First-principles data

Calculations on SrAgBiF6 (P42nm) with r2SCAN yield a dE_g/dP of -71.5 meV/GPa, a calculated band gap volume deformation potential of 3.65 eV, a calculated slope of the minimum direct gap vs. ln(V/V_0) of 3.81 eV and a hydrostatic bulk modulus of 51.1 GPa.
Calculations on CoMn₂S₄ (#227) with r2SCAN (remark: metallic, and in good metals electrons carry most of the heat) yield a bulk modulus divided by modulus of rigidity of 2.24, a speed of longitudinal sound waves of 5.42 km/s, a transverse sound velocity of 2.87 km/s, a Debye sound velocity v_D of 3.20 km/s, a θ_Debye of 368 K and a lower limit of lattice thermal conductivity of 0.93 W/m·K.
With r2SCAN, we obtain for Mn₂₂CoB₆ (#5) a B_0 of 121 GPa.
With r2SCAN, we obtain for CrFeB (#62) a ρλ product along the least favorable axis of 20.0 ×10⁻¹⁶ Ω m² and a current spin polarisation P of -28 %.
Calculations on Zr2CuAu (Pmma) with r2SCAN yield a R at λ = 450 nm of 60 %, a R at λ = 550 nm of 57 %, a R at λ = 633 nm of 52 % and a R at λ = 650 nm of 51 %.
With r2SCAN, we obtain for LuPd₅Al₂ (#139) a density of states within about 0.2 eV of the Fermi energy of 0.248 states/eV per atom.
With r2SCAN, we obtain for MoPd₅Ag₂ (#139) an average atomic basin volume of molybdenum from Bader analysis of 13.4 Å3, an average atomic basin volume of palladium from Bader analysis of 15.7 Å3 and an average atomic basin volume of silver from Bader analysis of 16.0 Å3.
With PBEsol, we obtain for AuAlTe₂ (#122) a formation energy of -0.23 eV/atom.
Calculations on Dy₃GaS₆ (#36) with r2SCAN yield an effective electron mass in the a direction of 0.60 mₑ, an effective electron mass in the b direction of 0.96 mₑ and an electron effective mass along c of 1.0 mₑ.
Calculations on Nb2Ru3Pt3 (Pmmm) with r2SCAN yield a magnetic moment per atom of 0.00 μB per atom.
Calculations on NiFe (#221) with LDA yield a density of states within about 0.2 eV of the Fermi energy of 1.558 states/eV per atom, a spin polarisation of the electronic states near the Fermi level of -84.05 % and a maximum atom-resolved spin moment of 2.566 μ_B. Measurements on NiFe (alloy, Fm-3m) find an ordered moment of 2.6 μB (for Fe, neutron diffuse scattering).
Calculations on rock-salt CrN with r2SCAN + spin-orbit coupling yield an orbital magnetic moment of chromium with spins along [1 1̄ 0] of -0.022 μ_B.
With r2SCAN+U, we obtain for 6H-BaFeO₃ (#194) (remark: has imaginary modes; without LO-TO splitting) a highest optical phonon frequency at Γ of 601 cm-1.
Calculations on NiIr3 (P4/mmm) with r2SCAN yield a real part of the dielectric constant at a wavelength of 633 nm of -24 and an imaginary dielectric function ε_2(633 nm) of 35.
With r2SCAN, we obtain for tetragonal CeC₂ (#139) a C-site V_zz of -5.65 ×10²¹ V/m² and a η of the EFG at C of 0.00.
Calculations on NbNiPd₂ (#59) with r2SCAN yield a Nb 4d partial density of states at the Fermi level per eV per Nb atom of 0.83, a Ni 3d partial density of states at the Fermi level per eV per Ni atom of 0.54 and a Pd 4d partial density of states at the Fermi level per eV per Pd atom of 0.21.